Calculated properties

compound; symmetry; system; functional; remark; result; observed
MgZnSe2; No. 156; -; r²SCAN+rVV10; -; "highest phonon frequency 337 cm-1; highest longitudinal phonon frequency at gamma 337 cm-1; mean phonon frequency 174 cm-1; Debye temperature of the mean phonon frequency 334 K; widest phonon gap 49 cm-1; zero point energy 32.3 meV/atom"; -
CaSnSiO5; No. 15; -; revPBE+D3; -; volume 12.3 Å³ per atom; volume 12.17 Å³/atom (diffraction)
La2Pd6P; -; (0001) film, approximately 11 Å thick, indexed in the ordered unit cell, with Pt on the outermost Pd sites; WC; doubtful; density of states within about 0.2 eV of the Fermi level 0.517 states/eV per atom; -
NaAmGeO4; No. 62; -; r2SCAN; -; "calculated least direct gap 0.51 eV; calculated band gap with spin-orbit coupling 0.34 eV"; -
Ti3Ru4Zn; No. 123; -; r2SCAN; -; "field gradient Vzz (Zn) -0.80 ×10²¹ V/m²; field gradient's asymmetry (Zn) 0.00; quadrupole coupling size (Zn) 2.37 MHz; highest NQR line (Zn) 0.711 MHz"; -
Cs2PdCl4; No. 123; -; r²SCAN+rVV10; -; "mean Bader charge (Cs) 0.87 e; mean Bader charge (Pd) 0.64 e; mean Bader charge (Cl) -0.59 e"; -
Mg2VO3; P-3m1; -; r2SCAN; -; volume 9.4 Å³ per atom; -
Sr5Ir2Zn5; No. 12; -; r2SCAN; -; "wavelength (dip in reflectance) 480 nm; reflectance (dip in reflectance) 45 %"; -
C4H7InO5; Cmcm; -; r2SCAN; -; r2SCAN gap without the coupling 5.16 eV; -
chalcopyrite AgGaS2; -; -; r2SCAN; -; "mean linear thermal expansion at 300 K 7.2 ppm/K; mean linear thermal expansion from 300 to 1000 K 8.0 ppm/K; fully quasi harmonic thermal expansion at 300 K 7.5 ppm/K; mean Gruneisen parameter at 300 K 0.83; thermal pressure at 300 K 1.5 MPa/K; zero point swelling 0.49 % of volume"; linear thermal expansion coefficient 3.33 10⁻⁶/K (chalcopyrite, 301 K, average over axes, X-ray powder diffraction)
LuGaO3; No. 185; -; r2SCAN; -; "gap slope with pressure 25.3 meV/GPa; calculated gap slope with log volume -4.62 eV; calculated least direct gap slope with log volume -4.62 eV; hydrostatic bulk modulus 182 GPa"; -
ZnGaAsS; R3m; -; r2SCAN; -; "highest phonon frequency 350 cm-1; highest longitudinal phonon frequency at gamma 350 cm-1; mean phonon frequency 194 cm-1; Debye temperature of the mean phonon frequency 373 K; widest phonon gap 7 cm-1; zero point energy 36.1 meV/atom"; -
Sr4S2BrCl3; No. 8; -; HSE06; -; calculated band gap 4.85 eV; -
YScFe4; No. 216; -; r²SCAN with spin–orbit coupling; -; "orbital moments (spins along a, Y) -0.005 μB; orbital moments (spins along a, Sc) -0.003 μB; orbital moments (spins along a, Fe) 0.037 μB"; -
UHBrCl; No. 160; -; r²SCAN+rVV10; -; "field gradient Vzz (H) -0.45 ×10²¹ V/m²; field gradient's asymmetry (H) 0.08; quadrupole coupling size (H) 0.031 MHz; highest NQR line (H) 0.024 MHz; field gradient Vzz (Br) 3.39 ×10²¹ V/m²; field gradient's asymmetry (Br) 0.03"; -
Th2O(PO4)2; No. 64; -; HSE06; -; "electronic permittivity 2.80; refractive index 1.67; birefringence 0.075; reflectance below the gap 0.063; electronic polarisability 19.3 Å³ per formula unit"; -
Ba5SrS6; No. 12; at T = 600 K; r²SCAN+rVV10; -; "median free path (heat carriers) 42 nm; median speed (heat carriers) 2.1 km/s; median lifetime (heat carriers) 17 ps"; -
Sc3Au9Zn2; No. 71; -; r2SCAN; -; volume 18.3 Å³ per atom; -
FeNi5Pd6; No. 10; -; r2SCAN; -; "field gradient Vzz (Fe) -1.16 ×10²¹ V/m²; field gradient's asymmetry (Fe) 0.59"; -
I4/mmm TiH2(101) on P63mc AlN(11-20); -; -; r²SCAN+rVV10 with HSE06 band edges; this method failed a lab check: a barrier's change between two metals on one substrate; "electron barrier 2.37 eV; hole barrier 3.27 eV"; -
LiPd6As; No. 123; -; r2SCAN; -; magnetic moment 0.00 μB per atom; -
groatite (NaCaMn2(HPO4)2(PO4)); -; (010) surface, top layer Na, then a half layer of H4O4 and 2 O; r²SCAN+U; -; outer atoms move out from slab middle (Na) -0.43 Å; -
La2YCd; P4/mmm; -; PBEsol; -; "elastic constant C33 65.98 GPa; elastic constant C44 24.59 GPa; Drude plasma energy (mean over directions) 3.771 eV; Drude plasma energy (in the basal plane) 3.590 eV; Drude plasma energy (along c) 4.107 eV; resistivity times mean free path, ρλ (mean over directions) 13.30 10⁻¹⁶ Ω m²"; -
Rh2VSn; No. 139; -; r2SCAN; -; "interband ε2 (3 eV) 23; interband ε2 (5 eV) 9.0"; -
HgBeS2; Pna21; Co on Hg's site, in the growth that favours it most; r²SCAN with HSE06 band edges; further charges may be stable; formation energy with Fermi level in mid gap 0.24 eV; -
Ag8Zn4Bi; No. 139; -; r2SCAN; -; "elastic constant (C11) 142 GPa; elastic constant (C12) 67.7 GPa; elastic constant (C13) 75.3 GPa; elastic constant (C33) 133 GPa; elastic constant (C44) 23.0 GPa; elastic constant (C66) 25.7 GPa"; -
tetragonal Ti2N (210)/MgCu2-type HfMo2 (111); -; -; r²SCAN+rVV10; -; "work of separation 4.56 J/m²; shortest distance across 2.14 Å; contact potential -0.613 eV"; -
Mg6As; No. 59; -; r2SCAN; -; "density 2.28 g/cm³; energy above competing phases 46 meV/atom; cohesive energy 2.11 eV/atom; states at Fermi level 0.31 per eV per atom"; -
Rb2AgPS4; P-1; -; r²SCAN+rVV10; -; volume 26.6 Å³ per atom; -
Ba2PtIrN2; No. 47; -; r2SCAN; -; "reflectance (450 nm) 32 %; reflectance (550 nm) 37 %; reflectance (633 nm) 46 %; reflectance (650 nm) 47 %"; -
C24H32N6O2S4; No. 2; -; r²SCAN+rVV10; -; "energy above hull 210 meV/atom; cohesive energy 4.59 eV/atom; density 1.39 g/cm³"; -
Ba4PtTi2O10; Cmce; N on O's site, site 16g at 0.23 0.11 0.96; DD-RSH-CAM; -; "transition level above valence band (+1/0) 1.81 eV; transition level below conduction band (+1/0) 3.35 eV; transition level above valence band (0/-1) 2.80 eV; transition level below conduction band (0/-1) 2.36 eV"; -